Q: What does r²SCAN give for the (102) surface of Ti3SnO8 (space group P2/m)?
A: The VBM depth below vacuum is 7.68 eV.

Task: estimate the r²SCAN with spin–orbit coupling result for conduction electrons in Ba2 Br1 P7 (space group P2₁/m).
Answer: absolute Seebeck coefficient S(T = 600 K) at doping level N = 1e+18 cm⁻³ -632 μV K⁻¹, absolute Seebeck coefficient S(T = 600 K) at doping level N = 1e+19 cm⁻³ -434 μV K⁻¹, absolute Seebeck coefficient S(T = 600 K) at doping level N = 1e+20 cm⁻³ -245 μV K⁻¹ and absolute Seebeck coefficient S(T = 600 K) at doping level N = 1e+21 cm⁻³ -95 μV K⁻¹

Q: What does PBEsol give for a (110)-oriented Ba2 Se8 Ti3 surface (space group C2/m) (19.8 Å thick layer)?
A: The E_vac − E_CBM is 3.81 eV.

Q: What does HSE06+D3(BJ) give for AsS2 (space group R-3m)?
A: The formation energy per atom is -0.04 eV per atom.

Q: What does HSE06 give for Cd5ZnTeS3Se2 (space group Cm)?
A: The calculated electronic band gap is 1.10 eV.

Task: estimate the r²SCAN result for D03 Fe3Co (space group Fm-3m).
Answer: bulk modulus B0 203 GPa

Q: What does r²SCAN+U give for Ba3 Cu2 Ho2 O10 Pt1 (space group C2/m)?
A: The formation energy per atom is -2.51 eV per atom.

Experimentally, unstrained Al1 Nb1 O4 (C2/m) has a thermal conductivity of 2 W/(m K) (polycrystal, 90.6% dense, 298 K, laser flash with DSC heat capacity).
Q: What does PET-OMat-S (machine-learned potential) give for Al1 Nb1 O4 (space group I-4m2) ((001) plane strained biaxially by +1%)?
A: The isotropic average of the lattice thermal conductivity tensor at 300 K is 9.118 W/m·K, the lattice thermal conductivity perpendicular to the c axis at 300 K is 10.31 W/m·K, the c-axis lattice thermal conductivity at 300 K is 6.736 W/m·K and the mean phonon thermal conductivity κph at 300 K, excluding phonon-isotope scattering is 9.121 W/m·K.

Q: What does TM give for La1 S2 Sc5 Se3 Si1 (space group Cm) (remark: doubtful: it includes the strain energy of another functional's geometry)?
A: The formation energy per atom is -1.69 eV per atom.

Task: estimate the SevenNet-0 (machine-learned potential) result for Ag2CdSiSSe3 (space group Cm) (-1% biaxial strain in the (001) plane) (remark: without LO-TO splitting).
Answer: ω_max(Γ) 438 1/cm

Q: What does Boltzmann equation in PET-OMat, on a structure that the potential relaxed and DFT didn't give for Ac2O3 (space group P-3m1) (temperature: 300)?
A: The average lattice thermal conductivity at 300 K from the Boltzmann transport equation with a machine-learned potential is 2.67 W/m·K, the largest principal value of the lattice thermal conductivity tensor at 300 K (machine learning interatomic potential, phonon BTE) is 2.86 W/m·K, the smallest principal value of the MLIP-based BTE lattice thermal conductivity tensor at 300 K is 2.29 W/m·K, the ratio of κL along the most conductive direction to that along the least conductive at 300 K (Boltzmann transport, ML interatomic potential) is 1.25, the κL,avg (300 K, isotopically pure, BTE, MLIP) is 2.68 W/m·K and the mean relative phonon linewidth at 300 K (BTE, machine-learning potential) is 4.79 %.

Q: What does r²SCAN give for Ti4Mn2O (space group Fd-3m)?
A: The cell volume per atom is 13.4 Å^3/atom.

Task: estimate the HSE06 result for Cs2 I4 Pb1 (space group C2/m).
Answer: calculated minimum direct band gap 3.34 eV, calculated SOC-corrected band gap 2.50 eV and calculated smallest same-k valence-to-conduction gap with SOC 2.67 eV

Task: estimate the PBEsol result for S1 Sc4 (space group R-3m) (pressure: 2 GPa) (remark: without LO-TO splitting).
Answer: ω_max(Γ) 373 1/cm

Q: What does LDA give for Cs2 Nb2 S1 Se4 Te1 (space group P1)?
A: The calculated electronic band gap is 0.00 eV.

Q: What does HSE06 give for a F–F defect pair (F_O–F_O) in Hf1 O4 Zr1 (space group Pc) (compositionally ordered alloy)?
A: The binding energy of the complex (Fermi level at the host's own trapped hole's level, positive = bound) is -0.16 eV, the binding energy of the complex (Fermi energy at mid-gap, positive = bound) is -0.16 eV and the binding energy of the complex (neutral pair from neutral constituents, positive = bound) is 0.15 eV.

Task: estimate the r²SCAN result for Cr2 N1 Rh2 (space group P4/mmm).
Answer: largest atomic magnetic moment 2.23 μB, magnetic polarization J 0.00 T, magnitude of the spin polarization at the Fermi level 0.00 % and ferromagnetic stabilization energy relative to the lowest competing magnetic order -251 meV per magnetic atom

Q: What does r²SCAN give for Fe6 Ga1 Ti1 (space group Cmmm)?
A: The unscreened Drude ħω_p is 3.91 eV, the minimum Drude plasma frequency over polarization directions is 3.58 eV, the lowest plasmon frequency is 16.26 eV, the fraction of incident sunlight absorbed by an opaque specimen is 41 %, the VLT (10 nm film) is 23 % and the width of the hyperbolic frequency range is 0.00 eV.

Task: estimate the a dielectric-dependent hybrid with spin–orbit coupling result for β-Al0.25In0.5Ga1.25O3/β-Al0.25Ga1.75O3 on β-In0.25Ga1.75O3(010) (remark: this method failed a lab check: barrier for holes).
Answer: valence band offset ΔEv (positive if lower in β-Al₀.₂₅Ga₁.₇₅O₃) 0.0575 eV

Task: estimate the r²SCAN result for HfMnAu4 (space group C2/m).
Answer: hafnium 5d density of states at the Fermi energy per eV per hafnium atom 0.73, manganese 3d density of states at the Fermi energy per eV per manganese atom 0.17 and gold 5d density of states at the Fermi energy per eV per gold atom 0.051

Q: What does r²SCAN+U+rVV10 give for Cl6 Ni1 Rb1 Y1 (space group P312)?
A: The DOS effective mass md* of the conduction band is 11 m_0, the Nc at 300 K is 9.4e+20 cm⁻³, the energy difference from the first conduction band to the next with the same spin is 0.00 eV, the energy of the opposite-spin conduction band minimum above the CBM is 1.59 eV, the hole effective mass mp* is 9.2 m_0 and the density-of-states mass md* for holes is 7.4 m_0.

Q: What does PBEsol give for SrCd2Sb2 (space group P-3m1)?
A: The formation energy per atom is -0.51 eV per atom.

Task: estimate the r²SCAN shifted to the HSE06 gap result for Ga1 Nb1 Pt1 (space group F-43m).
Answer: RI (long-wavelength limit) 4.55, electronic contribution to the dielectric constant 20.7, optical constant n at 589 nm 5.65, threshold energy for direct absorption of 1 per micrometer 1.07 eV, calculated excess of the optical onset over the energy gap 0.00 eV and threshold energy for direct absorption of 10 per micrometer 1.55 eV

Q: What does HSE06 with spin–orbit coupling give for Ba6 Hf5 S16 (space group I4/mmm)?
A: The Seebeck coefficient S of the undoped material at 900 K is -511 μV K⁻¹.